Calculated properties

When Nb$_{6}$C$_{2}$N [P$\bar{3}$m1] is calculated with r²SCAN, the ⟨ε$_{2}$^inter⟩ (800–2500 nm) is 45. When unstrained GaSe (R3m) is measured, the band gap is 2.0 eV. When gamma-GaSe (+1.6% strain applied along the [1$\bar{1}$00] axis) is calculated with SOGGA, the theoretical minimum direct band gap is 0.777 eV.